DFT results

orthorhombic Ba2 Ge5 Pd3 [No. 72] by a learned potential, quasi-harmonic to first order, at constant pressure, on a structure that the potential relaxed and DFT didn't -> constant-pressure heat capacity at 300 K from a machine-learning potential 247 J/(mol K)
monoclinic O8 Sc1 Ta2 Y1 [No. 3] by PET-OMAD-S (machine-learned potential) -> isotropically averaged linear thermal expansion coefficient (TEC) at 300 K 3.208 10⁻⁶/K, Grüneisen coefficient at a temperature of 300 K 0.404, C_P(T = 300 K) 229.1 J/(mol K), entropy at 298.15 K 234.0 J/(mol K)
hexagonal Ca1 Cl1 P1 Zn1 [No. 186], temperature: 300 by PET-MAD, anharmonic (SCPH), at 300 K, on a structure that the potential relaxed and DFT didn't -> MLIP-based SCPH volume V at T = 300 K 22.82 Å³/atom, vibrational entropy at 300 K from SCPH with a machine-learning potential 124.4 J/(mol K)
BaHgO2 [P63/mmc] by PBEsol, harmonic -> top-to-bottom frequency ratio of the lowest-lying gap in the PBEsol phonon spectrum (1 when there is no gap) 1.8, PBEsol zero-point energy 41.8 meV per atom, PBEsol vibrational entropy S_vib at 298 K 138.8 J/(mol K), PBEsol harmonic phonon heat capacity C_V at 298 K 86.8 J/(mol K)
Mg3CdS4 [Pmn21] by a learned potential, harmonic, at constant volume, on a structure that the potential relaxed and DFT didn't -> harmonic heat capacity at 298 K by a learned potential 176.0 J/(mol K)
CeMgF6 [R-3] by r2SCAN+U, harmonic -> high-to-low edge ratio of the lowest vibrational band gap in r2SCAN with a Hubbard U correction (1 if no gap exists) 1.4, E_ZPE (r²SCAN+U) 47.4 meV per atom, vibrational entropy at 298 K (r2SCAN+U) 217.6 J/(mol K)
Rb2BaO2 [P-3m1], element: Ba by r2SCAN+rVV10, harmonic -> high-to-low edge ratio of the lowest-lying vibrational band gap at the r2SCAN level (1 if no gap opens) 1.25, zero-point energy (r2SCAN) 27.5 meV per atom, r2SCAN vibrational entropy at 298 K 195.5 J/(mol K), harmonic heat capacity C_V at 298 K (r2SCAN) 118.0 J/(mol K), centroid of the Ba-projected phonon DOS calculated with r2SCAN 90 cm⁻¹, r2SCAN+vdW rms vibrational amplitude of Ba per Cartesian direction at 298 K 0.124 Å
SnSi7 [P-43m] by PBEsol -> isotropically averaged linear thermal expansion coefficient (TEC) at 300 K 2.936 10⁻⁶/K, Grüneisen coefficient at a temperature of 300 K 0.465, C_P(T = 300 K) 165.84 J/(mol K), entropy at 298.15 K 180.40 J/(mol K)
cubic Cu3 La1 O12 Ru4 [No. 204], double counting: following, kelvin: 600 by PBEsol+DMFT at 600 K -> relative DMFT spectral weight of the magnetic ions at the poorer gap edge (taken as 0 for no gap or a gap set by a wide band) 0.0 %, electronic heat capacity coefficient by DMFT 390 mJ/(mol K²) [lab value: Cu3 La1 O12 Ru4 (Im-3): Sommerfeld coefficient 137.6 mJ/(mol K²) (at a low temperature, from the specific heat, on a polycrystal)]
trigonal Al2 In1 N1 P2 [No. 156] by PBEsol -> entropy at 298.15 K 132.78 J/(mol K)
cubic Ru4 Sc3 Ti1 [No. 229] by PET-OMAD-S (machine-learned potential) -> isotropically averaged linear thermal expansion coefficient (TEC) at 300 K 9.071 10⁻⁶/K, Grüneisen coefficient at a temperature of 300 K 1.682, C_P(T = 300 K) 188.40 J/(mol K), entropy at 298.15 K 241.76 J/(mol K)
Na2Mg3Cl8 [R-3m] by PET-MAD corrected by r2SCAN+rVV10, by thermodynamic integration -> melting temperature 784 K, heat of fusion by a potential corrected by DFT 124 kJ/mol, volume change on melting (DFT-corrected potential) 10.3 %
Hg4SbTe3 [P-43m] by PBEsol, quasi-harmonic to first order, at constant pressure, with the electrons' part, if any -> PBEsol specific heat at constant pressure at 300 K 199.2 J/(mol K)
hydrophilite (CaCl2) by r2SCAN, harmonic -> high-to-low edge ratio of the lowest-lying vibrational band gap at the r2SCAN level (1 if no gap opens) 1, maximum phonon energy ħω_max (r²SCAN) 319 cm⁻¹, min ω_opt(Γ) (r2SCAN, < 0 if imaginary) 44 cm⁻¹, harmonic heat capacity C_V at 298 K (r2SCAN) 70.8 J/(mol K) [lab value: heat capacity 72.63 J/(mol K) (298 K)]
trigonal Al4 C4 Hf1 [No. 164] by PBEsol, quasi-harmonic to first order, at constant pressure, with the electrons' part, if any -> PBEsol specific heat at constant pressure at 300 K 157.5 J/(mol K)
orthorhombic Ag1 Al1 Zn1 [No. 62] by PBEsol, quasi-harmonic to first order, at constant pressure, with the electrons' part, if any -> PBEsol specific heat at constant pressure at 300 K 75.0 J/(mol K)
cubic I1 Na1 [No. 225] by LDA -> isotropically averaged linear thermal expansion coefficient (TEC) at 300 K 35.43 10⁻⁶/K, Grüneisen coefficient at a temperature of 300 K 1.709, C_P(T = 300 K) 51.44 J/(mol K), entropy at 298.15 K 93.72 J/(mol K) [lab value: linear thermal expansion coefficient 48 10⁻⁶/K (NaCl type), Grüneisen parameter 1.71 (high-temperature limit, thermal expansion data), heat capacity 52.1 J/(mol K) (298 K), standard entropy 98.53 J/(mol K) (298 K)]
tetragonal Ba2 O9 Ta3 Ti2 [No. 123], element: Ti by PBEsol, harmonic -> top-to-bottom frequency ratio of the lowest-lying gap in the PBEsol phonon spectrum (1 when there is no gap) 1.02, PBEsol zero-point energy 58.7 meV per atom, PBEsol vibrational entropy S_vib at 298 K 347 J/(mol K), PBEsol harmonic phonon heat capacity C_V at 298 K 322 J/(mol K), average Ti vibrational frequency (PBEsol) 282 cm⁻¹, PBEsol rms displacement of Ti along one axis at 298 K 0.058 Å
KAlSiO4 [I-4] by a learned potential, harmonic, on a structure that the potential relaxed and DFT didn't -> MLIP ratio of the top to the bottom of the first phonon gap (1 if gapless) 1.02, MLIP zero-point energy E_ZPE 86.2 meV per atom, vibrational contribution to the entropy at T = 298 K (ML potential) 130.9 J/(mol K) [lab value: K2Al2Si2O8 (phase not stated): standard entropy 266.1 J/(mol K) (298 K)]
LiLuO2 [I41/amd], element: Li by r2SCAN, harmonic -> high-to-low edge ratio of the lowest-lying vibrational band gap at the r2SCAN level (1 if no gap opens) 1, zero-point energy (r2SCAN) 55.6 meV per atom, r2SCAN vibrational entropy at 298 K 91.6 J/(mol K), centroid of the Li-projected phonon DOS calculated with r2SCAN 279 cm⁻¹, ⟨F⟩_Li (r²SCAN) 37 N/m, one-dimensional root-mean-square displacement of lithium at 0 K from r2SCAN 0.1034 Å
hexagonal B1 Si3 Zr5 [No. 193] by a learned potential, quasi-harmonic to first order, at constant pressure, on a structure that the potential relaxed and DFT didn't -> constant-pressure heat capacity at 300 K from a machine-learning potential 198.9 J/(mol K)
cubic Gd1 H8 Ti3 [No. 221], element: H by a learned potential, harmonic, on a structure that the potential relaxed and DFT didn't -> MLIP ratio of the top to the bottom of the first phonon gap (1 if gapless) 1.08, MLIP zero-point energy E_ZPE 159.5 meV per atom, vibrational contribution to the entropy at T = 298 K (ML potential) 125 J/(mol K), average vibrational frequency of H from a machine-learning potential 1187 cm⁻¹, rms displacement of H along one axis at 298 K from a machine-learned potential 0.131 Å
cubic Ir3 Pd1 [No. 221] by PBEsol -> isotropically averaged linear thermal expansion coefficient (TEC) at 300 K 7.365 10⁻⁶/K, Grüneisen coefficient at a temperature of 300 K 2.562, C_P(T = 300 K) 101.52 J/(mol K), entropy at 298.15 K 146.60 J/(mol K)
rock-salt NaF [Fm-3m] by PBEsol -> isotropically averaged linear thermal expansion coefficient (TEC) at 300 K 31.92 10⁻⁶/K, Grüneisen coefficient at a temperature of 300 K 1.575, C_P(T = 300 K) 47.22 J/(mol K), entropy at 298.15 K 51.20 J/(mol K) [lab value: linear thermal expansion coefficient 36 10⁻⁶/K (293 K), Grüneisen parameter 1.51 (NaCl structure, from thermal data), heat capacity 46.8 J/(mol K) (298 K), standard entropy 51.5 J/(mol K) (villiaumite, 298 K)]
hexagonal Li2 Tm1 Zn4 [No. 194] by r2SCAN, quasi-harmonic to first order, at constant pressure, with the electrons' part, if any -> constant-pressure heat capacity C_p at 300 K computed with the r2SCAN functional 167.3 J/(mol K)
hexagonal Ta3 Te4 [No. 176], element: Te by r2SCAN+rVV10, harmonic -> high-to-low edge ratio of the lowest-lying vibrational band gap at the r2SCAN level (1 if no gap opens) 1, zero-point energy (r2SCAN) 23.7 meV per atom, r2SCAN vibrational entropy at 298 K 278.6 J/(mol K), centroid of the Te-projected phonon DOS calculated with r2SCAN 132 cm⁻¹, ⟨F⟩_Te (r²SCAN) 146 N/m, one-dimensional root-mean-square displacement of tellurium at 0 K from r2SCAN 0.0346 Å
tetragonal C1 O4 Zr1 [No. 141] by PET-OMAD-S (machine-learned potential) -> lowest optical phonon frequency at Γ (imaginary shown as negative) 124.1 cm⁻¹, isotropically averaged linear thermal expansion coefficient (TEC) at 300 K 4.641 10⁻⁶/K, α_⊥c(300 K) 6.005 10⁻⁶/K, linear thermal expansion coefficient parallel to the c axis at 300 K 1.912 10⁻⁶/K, Grüneisen coefficient at a temperature of 300 K 1.055, C_P(T = 300 K) 90.18 J/(mol K)
rock-salt MgS, at a pressure of 10 GPa by PBEsol -> isotropically averaged linear thermal expansion coefficient (TEC) at 300 K 9.018 10⁻⁶/K, Grüneisen coefficient at a temperature of 300 K 1.395, C_P(T = 300 K) 43.70 J/(mol K), entropy at 298.15 K 43.72 J/(mol K) [lab value: MgS (Fm-3m) at ambient pressure: heat capacity 45.6 J/(mol K) (298 K), standard entropy 12.03 cal/(mol K) (298 K); MgS (cubic, Fm-3m) at ambient pressure: linear thermal expansion coefficient 14.6 10⁻⁶/K]
monoclinic Ge3 S5 Se1 [No. 9] by a learned potential, harmonic, at constant volume, on a structure that the potential relaxed and DFT didn't -> harmonic heat capacity at 298 K by a learned potential 197.1 J/(mol K)
rhombohedral Li1 Sb1 Te2 [No. 166], temperature: 300 by self-consistent phonons (a learned potential corrected by PBEsol, on DFT's structure as the potential relaxed it when warm) -> SCPH phonon free energy at 300 K using a machine-learned potential corrected to PBEsol -56.6 meV per atom, vibrational entropy at 300 K by SCPH in a potential corrected to PBEsol 174.8 J/(mol K), onset temperature of dynamic stability by SCPH using a PBEsol-corrected machine-learning potential 0.0 K
Ca2ZnN2 [I4/mmm] by PET-OMAD-S (machine-learned potential) -> isotropically averaged linear thermal expansion coefficient (TEC) at 300 K 10.15 10⁻⁶/K, Grüneisen coefficient at a temperature of 300 K 1.116, C_P(T = 300 K) 106.05 J/(mol K), entropy at 298.15 K 120.40 J/(mol K)
rhombohedral Cu4 K1 P2 [No. 166] by a learned potential, quasi-harmonic to first order, at constant pressure, on a structure that the potential relaxed and DFT didn't -> constant-pressure heat capacity at 300 K from a machine-learning potential 168.7 J/(mol K)